Reported measurements

## Na15Pb4 (I-43d, 76 atoms per cell, diffraction)
Experimental results
volume of the unit cell: 2347 Å³, or 30.89 Å³ per atom

## CaAs2HF13 (P21/c, 68 atoms per cell, diffraction)
Experimental results
volume of the unit cell: 915.7 Å³, or 13.47 Å³ per atom

## Pr(OH)3 (hexagonal, P63/m, Z = 2)
Experimental results
volume of the unit cell: 136.1 Å³, or 9.72 Å³ per atom

## Mn3Al2(SiO4)3 (spessartite, Ia-3d, Z = 8)
Experimental results
volume of the unit cell: 1565 Å³, or 9.78 Å³ per atom

## Cu (fcc, Fm-3m, 4 atoms per cell, 293 K)
Experimental results
volume of the unit cell: 46.97 Å³, or 11.74 Å³ per atom

## CsHSO4 (P21/c, 28 atoms per cell, diffraction)
Experimental results
volume of the unit cell: 456.7 Å³, or 16.31 Å³ per atom

## Fe2Si (hexagonal, P-3m1, 6 atoms per cell)
Experimental results
volume of the unit cell: 72.3 Å³, or 12.05 Å³ per atom

## BaP4W16O56 (C2/m, Z = 2, diffraction)
Experimental results
volume of the unit cell: 2076 Å³, or 13.48 Å³ per atom